| compound | symmetry | case | method | remark | result | lab value |
|---|---|---|---|---|---|---|
| monoclinic In2Cs3H4 | No. 15 | - | r2SCAN+rVV10 | - | states at the Fermi level 0.18 per eV per atom | - |
| hexagonal Fe5Si3 | No. 193 | (10-11) facet, Fe-terminated, with FeSi beneath | r2SCAN | - | tensile surface stress averaged over directions 1.1 N/m | - |
| tetragonal Bi2NbTi5 | No. 139 | - | r2SCAN | - | volume 18.9 Å³ per atom | - |
| trigonal RuPtCoO6 | No. 163 | at 600 K | r2SCAN+U | - | median free path (heat carriers) 14 nm; median speed (heat carriers) 2.7 km/s; median lifetime (heat carriers) 4.6 ps | - |
| monoclinic CsSmC2O6 | No. 15 | Sm_i | r2SCAN with HSE06 band edges | further charges may be stable | zero phonon line (hole capture at charge +1) 3.44 eV; relaxation energy (hole capture at charge +1) 1.40 eV; mean phonon energy (hole capture at charge +1) 103 meV; lower bound on the Huang Rhys factor (hole capture at charge +1) 13.6; emission peak if radiative (hole capture at charge +1) 2.04 eV | - |
| monoclinic Ag2PtMg8 | No. 12 | - | r2SCAN | - | permittivity at 633 nm (ε1) -17; permittivity at 633 nm (ε2) 22 | - |
| Y8Ga3Te4S | R-3m | - | r2SCAN+rVV10 | - | permittivity at 633 nm (ε1) 3.2; permittivity at 633 nm (ε2) 8.6 | - |
| orthorhombic ScY2N3 | No. 71 | - | r2SCAN | has imaginary modes; without LO-TO splitting | top optical phonon 537 cm⁻¹ | - |
| rhombohedral Au3K3Sb2 | No. 166 | - | r2SCAN | - | net moment 0.00 μB per atom | - |
| hexagonal In3MnLa3Ge2 | No. 189 | - | r2SCAN | - | log moment slope with log volume 0.44; hydrostatic bulk modulus 65.1 GPa | - |
| rhombohedral ZnPd2Y4 | No. 166 | - | r2SCAN | - | absorption of a small sphere in water (400 to 700 nm) 32 μm²/μm³; absorption of a small sphere in water (700 to 1350 nm) 6.5 μm²/μm³ | - |
| cubic Be13Tm | No. 226 | (110) facet, Be-terminated, with 2 Be beneath | r2SCAN | - | tensile surface stress averaged over directions 0.6 N/m | - |
| monoclinic RhFeS4 | No. 14 | (010) facet, 8.2 Å film | r2SCAN | - | density of states within about 0.2 eV of the Fermi level 0.479 states/eV per atom | - |
| A15 V3Ge | Pm-3n | - | r2SCAN | - | volume 13.3 Å³ per atom | volume 13.48 Å³/atom (diffraction) |
| cubic GaTlCs2Cl6 | No. 225 | - | r2SCAN+rVV10 shifted to the HSE06 gap | - | refractive index at long wavelengths 1.85; electronic permittivity 3.43; refractive index at 589 nm 1.91; Abbe number 19; onset of direct absorption at 1 per μm 3.97 eV; calculated onset above band gap 0.74 eV | - |
| monoclinic Al(HPO4)(H2PO4)·H2O | No. 14 | - | r2SCAN+rVV10 | - | hole mass (at 10° from c) 7.5 m_e; hole mass (along b) 8.9 m_e; hole mass (at 10° from the normal to the bc plane) 20 m_e | - |
| hexagonal RbMnBr3 (rubidium manganese tribromide) | No. 185 | - | r2SCAN+U+rVV10 and HSE06 | - | elastic constant (C11) 34.1 GPa; elastic constant (C12) 12.5 GPa; elastic constant (C13) 11.2 GPa; elastic constant (C33) 33.4 GPa; elastic constant (C44) 3.1 GPa | - |
| tetragonal Pu2N2Te | No. 139 | - | r2SCAN | - | nearest neighbours (Pu–N) 2.25 Å; nearest neighbours (Pu–Te) 3.45 Å | - |
| tetragonal Cu2BaGeS4 | No. 121 | - | r2SCAN | - | field gradient Vzz (S) 12.6 ×10²¹ V/m²; field gradient's asymmetry (S) 0.90; quadrupole coupling size (S) 21.2 MHz; highest NQR line (S) 11.9 MHz | - |
| trigonal ZnSb2 | No. 164 | - | TM | - | volume 23.5 Å³ per atom | - |
| ZnGe0.107Si0.893As2 | No. 122 | statistically disordered mixed crystal | r2SCAN | - | mixing energy 0.4 meV/atom; interaction parameter 0.018 eV per shared site; density 4.77 g/cm³; volume above Vegard's law 0.0 % | - |
| Al2SiTe | I-42d | - | HSE06 + SOC | - | undoped Seebeck coefficient (900 K) -107 μV/K | - |
| Fe2Ni2Ir | C2/m | - | r2SCAN | - | mean Bader charge (Fe) 0.54 e; mean Bader charge (Ni) -0.07 e; mean Bader charge (Ir) -0.93 e | - |
| LaCoSb2 | P4/nmm | (100) surface, 6.5 Å film | HSE06 | - | largest spin moment on one atom 2.216 μB | - |